Simulation summary

Formula & Space group & System & Theory & Remark & Result & experiment \\
\hline
CaTi$_{2}$SnO$_{6}$ (calcium titanium tin oxide) & Amm2, no. 38 & 300 K & r2SCAN & - & lattice thermal conductivity κ$_{L}$ 5.2 W m-1 K-1; phonon thermal conductivity of the isotopically pure crystal 5.3 W m-1 K-1; κ$_{lat}$ (grain size 100 nm) 3.9 W m-1 K-1; lattice thermal diffusivity 2.1 mm²/s; volumetric specific heat at constant volume 2.52 MJ/(m³ K); heat-capacity-weighted anharmonic linewidth (% of frequency) 2.5 & - \\
C$_{11}$H$_{17}$NO$_{9}$Zn & P1, no. 1 & - & r2SCAN+rVV10 & - & hole mass along an axis tilted 3° from [1$\bar{1}$0] 4.3 m_0; hole mass along an axis tilted 5° from [110] 14 m_0; hole effective mass at 6 degrees from the direction perpendicular to the ab plane 20 m_0 & - \\
Mg$_{5}$Ni intermetallic & Pmma, no. 51 & - & r2SCAN & - & reflectance at a wavelength of 450 nm 81 %; reflectance at a wavelength of 550 nm 77 %; reflectance at a wavelength of 633 nm 74 %; reflectance at a wavelength of 650 nm 73 % & - \\
C$_{2}$Li$_{2}$NiO$_{6}$ & P2$_{1}$/c, no. 14 & - & r2SCAN+U & - & magnetization 0.21 T & - \\
Sr$_{2}$NpHfO$_{6}$ (strontium neptunium hafnium oxide) & C2/m, no. 12 & - & r2SCAN+U & - & size of the spin moment per neptunium atom with spin-orbit interaction included 2.46 μ_B & - \\
Na2RhTeO6 & R3 & - & r2SCAN & - & energy above the hull (EAH) 6 meV/atom; cohesive energy E$_{c}$ 4.06 eV per atom; mass per unit volume 4.94 g cm⁻³; formation energy E$_{f}$ calculated with spin–orbit coupling (SOC) -1.366 eV per atom & - \\
NaSbTe$_{2}$ & R$\bar{3}$m, no. 166 & - & PBEsol & - & enthalpy of formation -0.43 eV per atom & - \\
a-Ge$_{11}$Sb$_{28}$Te$_{30}$Se$_{31}$ & - & - & r2SCAN with HSE06's shift & a learned potential made the glass; this method failed a lab check: Tauc gap, between like materials & calculated optical band gap E$_{g}$ from the Tauc plot 1.035 eV & - \\
MnAu$_{8}$ intermetallic & I4/mmm, no. 139 & - & r2SCAN & - & G 16.9 GPa; Young's modulus (Y) 48.8 GPa; negative ratio of transverse to axial strain 0.44; mass per unit volume 17.4 g cm⁻³; K 147 GPa; universal anisotropy index (5G_V/G$_{R}$ + K$_{V}$/K$_{R}$ − 6) 1.0 & - \\
BaCaGe (barium calcium germanide) & Pnma, no. 62 & - & r2SCAN & - & ω$_{LO}$,max 193 cm^-1 & - \\
Ba$_{4}$AuIn$_{3}$ intermetallic & P4/mmm, no. 123 & - & r2SCAN & - & D(E$_{F}$) with spin-orbit interaction 0.65 per eV per atom & - \\
C$_{4}$H$_{10}$N$_{2}$O$_{2}$ & Pnma, no. 62 & biaxially strained by +1.6% in the (100) plane & r2SCAN+D3(BJ) & - & average volume per atom 9.5 Å3/atom & unstrained C4H10N2O2 (Pnma): volume = 10.03 Å³/atom (293 K, diffraction) \\
Ag$_{6}$O$_{20}$Te$_{4}$W$_{3}$ & C2/c, no. 15 & O-site vacancy (V$_{O}$), 8f position, fractional coordinates 0.21, 0.06, 0.34, with the compound's decomposition products as reservoirs & r2SCAN with HSE06 band edges & further charges may be stable & defect formation energy of the +2 charge state for E$_{F}$ at the valence band edge -0.91 eV; defect formation energy of the 0 charge state for E$_{F}$ at the valence band edge 2.27 eV & - \\
CaMgGa intermetallic & P$\bar{6}$2m, no. 189 & - & r2SCAN & - & enthalpy of formation -0.39 eV per atom & - \\
film of Al(100) (Fm$\bar{3}$m) on Te$_{2}$SO$_{7}$(010) (Pmn2$_{1}$) & - & - & r2SCAN+rVV10 with HSE06 band edges & this method failed a lab check: a barrier's change between two metals on one substrate & electron Schottky barrier 2.33 eV; hole Schottky barrier 2.49 eV & - \\
BaAl2Te4 & Cccm & holes & r2SCAN with spin–orbit coupling & - & thermoelectric power (TEP) at 900 K with doping of 1e+18 per cubic centimetre 685 μV K⁻¹; thermoelectric power (TEP) at 900 K with doping of 1e+19 per cubic centimetre 486 μV K⁻¹; thermoelectric power (TEP) at 900 K with doping of 1e+20 per cubic centimetre 291 μV K⁻¹; thermoelectric power (TEP) at 900 K with doping of 1e+21 per cubic centimetre 110 μV K⁻¹ & - \\